Calculated properties

hexagonal Al$_2$In$_3$Ta$_3$ [P$\bar{6}$2m, #189] was studied in DFT (LDA), where its average volume per atom equals 18.0 Å3/atom.

Within DFT-r2SCAN, tetragonal AlMg$_2$Y [P4/mmm, #123] is found to have an average volume per atom of 22.9 Å3/atom.

orthorhombic Fe$_5$Hf$_2$B$_4$ [Fmmm, #69] was studied in DFT-r2SCAN, where its average volume per atom equals 10.7 Å3/atom.

Within mBEEF, monoclinic ScLaRb$_2$S$_4$ [P2/m, #10] is found to have an average volume per atom of 28.0 Å3/atom.

Within DFT-PBEsol, hexagonal SnIn$_2$C [P6$_3$/mmc, #194] is found to have an average volume per atom of 19.5 Å3/atom.

Ca3Ag5F12 [P-62m] was studied in DFT-r2SCAN, where its average volume per atom equals 14.4 Å3/atom.

As measured, PdSi (Pnma) has a volume of 14.51 Å³/atom (diffraction). tetragonal PdSi [P4/nmm, #129] was studied in DFT-r2SCAN, where its average volume per atom equals 14.2 Å3/atom.

Within DFT-PBEsol, Ni3Au [I4/mmm] is found to have an average volume per atom of 12.1 Å3/atom.